DFT results

Mn5Si3-type Zr5Si3 [P63/mcm] / PBEsol / bulk modulus K 137 GPa
triclinic NaLuP2S6(101) surface [P-1], S termination above S and S / r2SCAN / Δz of surface S (positive away from the slab center) -0.01 Å
SiGeON2 [Cmc2_1], random-alloy phase / HSE06 / calculated bandgap 5.36 eV
MgPt7Bi2P2 [I4/mmm] / r2SCAN / P quadrupolar asymmetry parameter ηQ 0.00
cubic La4NiZn [F-43m] / r2SCAN / Zn 3d orbital occupancy per atom 10 / barycentre of the filled part of the Zn 3d band referenced to the Fermi energy -6.98 eV
Fm-3m HfN(100) on I41/amd HfSiO4(101), fit 2 / r²SCAN+rVV10 with HSE06 band edges (remark: this method failed a lab check: a barrier's change between two metals on one substrate) / φBn 2.40 eV / φBp 4.89 eV
cubic Fe3Pt [Pm-3n], up-up-down magnetic order / PBEsol+SOC / mean density of states in a window of roughly ±0.2 eV centred on EF 1.144 states/eV per atom / maximum local spin moment 2.650 μ_B / maximum absolute local orbital moment 0.083 μ_B / energy relative to the FM-initialized state 141.5 meV per Fe atom [experiment: Fe3Pt (ordered fcc, Pm-3m): ordered moment 2.7 μB (for Fe)]
CaY2ZrO6 [R3], at 300 K / r2SCAN / ω at 50% κph accumulation (100 nm grains) 85 cm-1 / ω at 90% κph accumulation (100 nm grains) 209 cm-1
orthorhombic RbAuTe [Pmma] / r²SCAN+rVV10 / u_rms(Rb) along a at 298 K 0.168 Å / rms displacement of Rb along the b axis at 298 K 0.158 Å / rms vibrational amplitude of rubidium in the c direction at 298 K 0.184 Å / u_rms(Au) along a at 298 K 0.127 Å / rms displacement of Au along the b axis at 298 K 0.170 Å / rms vibrational amplitude of gold in the c direction at 298 K 0.147 Å
rhombohedral KLaS2 [R-3m], calculated at 600 K / r²SCAN+rVV10 / phononic part of the thermal conductivity for heat flow along the crystallographic a axis 2.4 W m-1 K-1 / κL,b 2.4 W m-1 K-1 / lattice thermal conductivity along the c axis 1.1 W m-1 K-1
orthorhombic Zn10SeSTe8 [C222] / r2SCAN (remark: doubtful: it includes the strain energy of another functional's geometry) / ΔEf -0.61 eV/atom
PdAu2Bi [F-43m] / r2SCAN / CIELAB lightness 86 / color coordinate a* -8 / CIE b* 11 / colour coordinate C* (CIELAB) 14
trigonal AcMgAgP2 [P3m1] / HSE06 / calculated minimum direct band gap 1.99 eV / bandgap calculated with spin–orbit coupling (SOC) 1.35 eV / calculated minimum vertical band gap in the presence of SOC 1.96 eV
orthorhombic CdGeAsP [I2_12_12_1], Cd-site Li (LiCd) / r²SCAN with HSE06 band edges / (-/0) acceptor level above the valence band 0.02 eV / (-/0) acceptor level below the conduction band 1.03 eV
orthorhombic LiAg2CuCl4 [Pmn2_1] / r2SCAN / energy above the convex hull 39 meV atom⁻¹ / cohesion energy 3.00 eV/atom / ρ 3.88 g cm⁻³
monoclinic NdCrOSe2 [C2/m], calculated at 300 K / r2SCAN / phononic part of the thermal conductivity for heat flow along the crystallographic a axis 5.8 W m-1 K-1 / κL,b 8.6 W m-1 K-1 / lattice thermal conductivity along the c axis 5.1 W m-1 K-1
tetragonal LaVO4, vanadium 2p3/2 core state / HSE06 / binding energy EB (E_VBM = 0) 513.87 eV
triclinic Sr6FeCoC8 [P-1] / PBEsol / net magnetic moment μ 0.06 μB/atom
monoclinic Ba4Hg2AsP3 [Cm] / r2SCAN / CBM effective mass 0.19 m_e
BaMn(CO3)F2 [P63/m] / r²SCAN+U / calculated minimum direct band gap 4.61 eV
orthorhombic Sc5ZrAu6 [Immm] / r2SCAN / principal component of the electric field gradient at the zirconium site -2.10 ×10²¹ V/m² / magnitude of e²qQ/h at the Zr site 8.94 MHz / frequency of the uppermost Zr NQR line 2.62 MHz
AsS [C2/m] / r²SCAN+rVV10 / atomic volume 24.3 Å³ per atom [experiment: AsS (P21/c): volume 24.94 Å³/atom (293 K, diffraction)]
orthorhombic AgAlSnSe4 [Imma] / r2SCAN / C44 36.3 GPa / C55 34.6 GPa / C66 11.5 GPa
tetragonal Rb2HgGeSe4(100) surface [I-4], 3.9 Å thick layer / mBEEF (remark: doubtful: it includes the strain energy of another functional's geometry) / surface energy per unit area 0.20 J m⁻²